Simulation summary

Q: What does r2SCAN give for YFe4Al (No. 216)?
A: The unscreened free-electron (Drude) plasma energy is 3.39 eV, the lowest bulk plasmon energy is 15.30 eV, the localized surface plasmon resonance quality factor −ε1/ε2 at 633 nm is 0.04, the total solar absorptance of an opaque surface is 39 %, the visible transmittance T_vis at a film thickness of 10 nm is 25 % and the average interband ε₂ between 800 and 2500 nm is 53.

Q: What does r2SCAN give for rorisite (CaClF) (P4/nmm)?
A: The static relative permittivity is 9.8.

Q: What does HSE06 give for H at an interstitial site (H_{i}) in BaZn2(AsO4)2 (No. 14)?
A: The transition level ε(+/-) measured from the VBM is 3.87 eV and the transition level ε(+/-) measured down from the CBM is 1.32 eV.

Task: estimate the HSE06 result for Ba2ZnGe (No. 225).
Answer: heat of formation -0.39 eV per atom

Q: What does Boltzmann equation in r²SCAN+rVV10 give for CdAlSbTe (No. 160)?
A: The ratio of coherence conductivity κc to total lattice thermal conductivity κL at 300 K (BTE with the r2SCAN functional) is 0.47 %, the κL anisotropy (max/min) at 300 K from the r²SCAN phonon BTE is 1.40, the minimum over directions of the lattice thermal conductivity (LTC) at 300 K using r²SCAN with a dispersion correction is 6.47 W m⁻¹ K⁻¹, the mean fractional phonon linewidth at T = 300 K from r²SCAN Boltzmann transport calculations is 1.01 % and the directionally averaged lattice thermal conductivity κL at 300 K from the r2SCAN phonon BTE is 8.18 W m⁻¹ K⁻¹.

Task: estimate the r²SCAN+rVV10 result for Tb7MnI12 (No. 148).
Answer: incompressibility 22 GPa

Q: What does r2SCAN give for K2PbBe2F8 (No. 166) (remark: has imaginary modes)?
A: The optical permittivity ε_opt is 2.30, the real part of the refractive index is 1.52, the optical birefringence is 0.005, the normal-incidence reflectivity from ε∞ is 0.042, the electronic polarizability αe is 12.4 Å³ per formula unit and the highest polar LO phonon frequency is 890 cm⁻¹.

Q: What does r²SCAN shifted to the HSE06 gap give for InB5O8(OH)2 (No. 5)?
A: The energy at which direct absorption first reaches 1 per micrometre is 6.94 eV, the computed E_onset − Eg is 0.29 eV, the energy at which direct absorption first reaches 10 per micrometre is 7.52 eV, the α_direct at λ = 589 nm is 0.00 per μm and the ideal solar cell efficiency for a 0.5 μm thick absorber with direct absorption only is 0.0 %.

Task: estimate the r²SCAN with HSE06 band edges result for a Zn interstitial (Zn_{i}) in Zn3BeSe4 (No. 121).
Answer: zero-phonon line for hole capture in charge state +1 2.01 eV, reorganisation energy λ for hole capture by a centre of charge +1 0.68 eV, Eem (radiative h⁺ capture, initial charge +1) 1.33 eV and full width at half maximum of the emission band at 300 K for hole capture at charge +1 0.46 eV

Task: estimate the r2SCAN result for post-perovskite magnesium metagermanate (+0.75% uniaxial strain parallel to [010]).
Answer: softest optical mode frequency at q = 0 (negative if unstable) 127.1 cm⁻¹, mean high-frequency relative permittivity 3.650 and direction-averaged n(0) 1.911
Experimentally, unstrained MgGeO3 (phase not stated) has a refractive index of 1.741 (at 589 nm, least principal value).

Q: What does PBEsol+DMFT at 600 K with a fixed double counting, paramagnetic give for HoMnSn2 (No. 55) (remark: 4f levels left out; 4f moments left out)?
A: The paramagnetic DMFT band gap is 0.0 eV, the largest instantaneous local magnetic moment along one axis from DMFT is 3.56 μB and the largest persistent on-site moment along one axis in the paramagnetic DMFT solution is 3.38 μB.

Task: estimate the r2SCAN result for the FeSbTe (1 1 -1) surface (No. 14).
Answer: surface energy σ 0.73 J m⁻²

Q: What does LMBJ give for MgZn3O4 (R-3m)?
A: The computed min. direct gap is 3.680 eV.
As measured, Mg0.25Zn0.75O (alloy, wurtzite, P63mc) has a band gap of 3.8 eV (film, 300 K, optical absorption).

Task: estimate the r²SCAN+rVV10 result for C13H11NSSe (No. 2).
Answer: hull distance 273 meV/atom, cohesive energy per atom 4.95 eV per atom and density ρ 1.72 g/cm3

Q: What does r2SCAN give for Sc3OsC4 (No. 12)?
A: The average interband ε₂ between 800 and 2500 nm is 12.

Q: What does r²SCAN+rVV10 give for TeSeBr (No. 63)?
A: The bandwidth of hyperbolic dispersion is 3.36 eV and the average interband ε₂ between 800 and 2500 nm is 0.55.